With HSE06, we obtain for scheelite-type CsRuO₄ a highest Ru on-site moment magnitude within atom-centered spheres of 0.38 μB.
Calculations on K2MnGeCl6 (space group P-1) with HSE06 yield a highest Mn on-site moment magnitude within atom-centered spheres of 4.46 μB.
With HSE06, we obtain for Li8FeO6 (space group P-1) a highest Fe on-site moment magnitude within atom-centered spheres of 3.36 μB and a highest O on-site moment magnitude within atom-centered spheres of 0.12 μB.
With HSE06, we obtain for Ruddlesden-Popper Sr₃Fe₂O₇ a highest Fe on-site moment magnitude within atom-centered spheres of 3.51 μB. Experiment gives it an ordered moment of 3.58 μB (for Fe, give or take 0.11, the in-plane moment of an elliptical helix, smaller along c, at 10 K, by neutron diffraction, on a single crystal).
Calculations on triclinic C₈H₉CuN₅O₃S (space group P1̄) with HSE06 yield a highest Cu on-site moment magnitude within atom-centered spheres of 0.65 μB.
With HSE06, we obtain for monoclinic K₂TlMoCl₈ (space group P2/m) a highest Mo on-site moment magnitude within atom-centered spheres of 2.05 μB.
Calculations on monoclinic Y₂CuFeO₆ (space group P2₁/c) with HSE06 yield a highest Fe on-site moment magnitude within atom-centered spheres of 3.89 μB and a highest Cu on-site moment magnitude within atom-centered spheres of 1.01 μB.
Calculations on tetragonal ZnMnO₂ (space group I4̄2d) with HSE06 yield a highest Mn on-site moment magnitude within atom-centered spheres of 4.03 μB.
With HSE06, we obtain for monoclinic K₃Ca₂WO₆ (space group C2/m) a highest W on-site moment magnitude within atom-centered spheres of 0.43 μB.
With HSE06, we obtain for InAlCrF6 (space group C2) a highest Cr on-site moment magnitude within atom-centered spheres of 3.16 μB.
Calculations on triclinic C₁₀H₁₀Cl₄CuN₂S (space group P1̄) with HSE06 yield a highest Cu on-site moment magnitude within atom-centered spheres of 0.65 μB.
Calculations on trigonal RbInCrBr₆ (space group P312) with HSE06 yield a highest Cr on-site moment magnitude within atom-centered spheres of 2.86 μB and a highest In on-site moment magnitude within atom-centered spheres of 0.32 μB.
Calculations on Sr3Co2RhO9 (space group C2) with HSE06 yield a highest Co on-site moment magnitude within atom-centered spheres of 2.90 μB, a highest Rh on-site moment magnitude within atom-centered spheres of 1.36 μB and a highest O on-site moment magnitude within atom-centered spheres of 0.27 μB.
With HSE06, we obtain for cubic YUF₆ (space group Fm3̄m) a highest U on-site moment magnitude within atom-centered spheres of 2.50 μB.
With HSE06, we obtain for rhombohedral Li₆CuF₁₂ (space group R3̄) a highest F on-site moment magnitude within atom-centered spheres of 0.17 μB.
With HSE06, we obtain for triclinic Ca₂MnV₂O₈·2H₂O (space group P1̄) a highest Mn on-site moment magnitude within atom-centered spheres of 4.19 μB.